Computed values

With HSE06 with spin-orbit coupling where it matters, at 300 K, we obtain for CaMg2AsP (Pnma) a HSE06 density-of-states hole mass m_dh of 1.82 m0.
With r2SCAN+rVV10, we obtain for a neutral missing scandium atom (v_Sc) (site 1 of 2) in Y2Sc4InN7 (C2/m) (42-atom cell) (remark: doubtful: the moment doesn't fit the electron count, so bands are partly filled on this k-mesh) a total spin magnetic moment of the cell of 2.213 μB and a maximum local spin moment of 0.342 μB.
With r²SCAN, we obtain for NbV2Pd3 (P4/mmm) an electron-phonon resistivity at 300 K of 22.1 μΩ-cm.
Calculations on VO2 (C2/m) with r2SCAN+U yield a shear modulus of 66.9 GPa, an elastic modulus of 177 GPa, a Poisson coefficient of 0.32, a crystal density of 4.15 g/cc, a hydrostatic bulk modulus of 155 GPa and an A^U of 1.1. When VO2 (monoclinic M1, P21/c) is measured, the bulk modulus is 213 GPa (300 K, high-pressure powder XRD). When VO2 (monoclinic, P21/c) is measured, the density is 4.65 g/cm³ (X-ray density).
With HSE06+SOC, we obtain for holes in kyanite (Al2SiO5) (P-1) a S at carrier concentration 1e+18 cm⁻³ and T = 900 K of 789 μV K⁻¹, a S at carrier concentration 1e+19 cm⁻³ and T = 900 K of 591 μV K⁻¹, a S at carrier concentration 1e+20 cm⁻³ and T = 900 K of 392 μV K⁻¹ and a S at carrier concentration 1e+21 cm⁻³ and T = 900 K of 197 μV K⁻¹.
Calculations on gallium at the silicon position (Ga_Si) in 4H-silicon carbide (site 2b at 1/3 2/3 0.25, in the growth that favours it most) with r2SCAN with HSE06 band edges (remark: further charges may be stable) yield a defect formation energy of the 0 charge state for E_F at the valence band edge of 2.38 eV and a defect formation energy of the -1 charge state for E_F at the valence band edge of 2.75 eV.
With r2SCAN with HSE06 band edges, we obtain for a missing aluminum atom (v_Al) in Ag2Al2TeS3 (C2) (in the growth that favours it most) a formation energy for E_F in the middle of the band gap of 2.68 eV.
Calculations on ZnTe (zinc telluride) with MS2 yield an enthalpy of formation of -0.41 eV atom⁻¹. When it is measured, the formation enthalpy is -119.2 kJ/mol, or -0.6177 eV/atom (experimental value from handbooks).